Simulation summary

maldonite (Au2Bi) by PET-OMAD-S (machine-learned potential) -> lowest q = 0 optical phonon frequency ν_opt (minus sign if imaginary) 13.10 cm^-1, average linear thermal expansion coefficient at room temperature 19.17 ppm/°C, Grüneisen constant γ at room temperature 3.512, isobaric heat capacity at room temperature 78.39 J/(mol K), S_298.15 167.91 J/(mol K)
CaCu5 (P6/mmm) by PET-OMAD-S (machine-learned potential) -> lowest q = 0 optical phonon frequency ν_opt (minus sign if imaginary) 91.59 cm^-1, average linear thermal expansion coefficient at room temperature 14.36 ppm/°C, Grüneisen constant γ at room temperature 1.545, isobaric heat capacity at room temperature 144.84 J/(mol K), S_298.15 205.68 J/(mol K)
TaN (I41md) by GGA-PBEsol -> lowest q = 0 optical phonon frequency ν_opt (minus sign if imaginary) 168.1 cm^-1, average linear thermal expansion coefficient at room temperature 4.209 ppm/°C, α⊥c(300 K) 4.310 ppm/°C, linear thermal expansion coefficient parallel to the c axis at room temperature 4.005 ppm/°C, Grüneisen constant γ at room temperature 1.579, isobaric heat capacity at room temperature 37.44 J/(mol K) [measured: TaN (hcp): linear thermal expansion coefficient 3.6 10⁻⁶/K; TaN (phase not stated): linear thermal expansion coefficient 3.6 10⁻⁶/K (300 to 973 K), heat capacity 42.1 J/(mol K) (298 K)]
B19 MoIr by PET-OMAD-S (machine-learned potential) -> lowest q = 0 optical phonon frequency ν_opt (minus sign if imaginary) 112.8 cm^-1, average linear thermal expansion coefficient at room temperature 6.256 ppm/°C, Grüneisen constant γ at room temperature 2.129, isobaric heat capacity at room temperature 47.76 J/(mol K), S_298.15 64.34 J/(mol K)
RuCoNiAl3 (P4mm) by PET-OMAD-S (machine-learned potential) -> lowest q = 0 optical phonon frequency ν_opt (minus sign if imaginary) 138.2 cm^-1, average linear thermal expansion coefficient at room temperature 9.753 ppm/°C, Grüneisen constant γ at room temperature 1.734, isobaric heat capacity at room temperature 133.62 J/(mol K), S_298.15 141.36 J/(mol K)
TaAs2 (I4/mmm) by GGA-PBEsol -> lowest q = 0 optical phonon frequency ν_opt (minus sign if imaginary) 166.1 cm^-1, average linear thermal expansion coefficient at room temperature 10.90 ppm/°C, α⊥c(300 K) 10.71 ppm/°C, linear thermal expansion coefficient parallel to the c axis at room temperature 11.27 ppm/°C, Grüneisen constant γ at room temperature 2.138, isobaric heat capacity at room temperature 73.83 J/(mol K)
chalcopyrite CuInTe2 by GGA-PBEsol -> lowest q = 0 optical phonon frequency ν_opt (minus sign if imaginary) 49.18 cm^-1, average linear thermal expansion coefficient at room temperature 7.684 ppm/°C, Grüneisen constant γ at room temperature 0.864, isobaric heat capacity at room temperature 97.28 J/(mol K), S_298.15 173.40 J/(mol K) [measured: linear thermal expansion coefficient 9.29 10⁻⁶/K (300 K, quoted from Novikova), standard entropy 180.8 J/(mol K) (298 K, integrated from measured Cp, low-temperature calorimetry)]
Os (P63/mmc), at 1.5 GPa by GGA-PBEsol -> lowest q = 0 optical phonon frequency ν_opt (minus sign if imaginary) 169.3 cm^-1, average linear thermal expansion coefficient at room temperature 4.563 ppm/°C, α⊥c(300 K) 4.090 ppm/°C, linear thermal expansion coefficient parallel to the c axis at room temperature 5.509 ppm/°C, Grüneisen constant γ at room temperature 2.103, isobaric heat capacity at room temperature 24.16 J/(mol K) [measured: Os (P63/mmc) at ambient pressure: linear thermal expansion coefficient 5 10⁻⁶/K (273 to 373 K), Grüneisen parameter 2.1 (295 K, Grüneisen's first rule), heat capacity 24.7 J/(mol K) (300 K); Os (hcp, P63/mmc) at ambient pressure: linear thermal expansion coefficient 4.9 10⁻⁶/K (in the basal plane), linear thermal expansion coefficient 5.6 10⁻⁶/K (along c, 298 K)]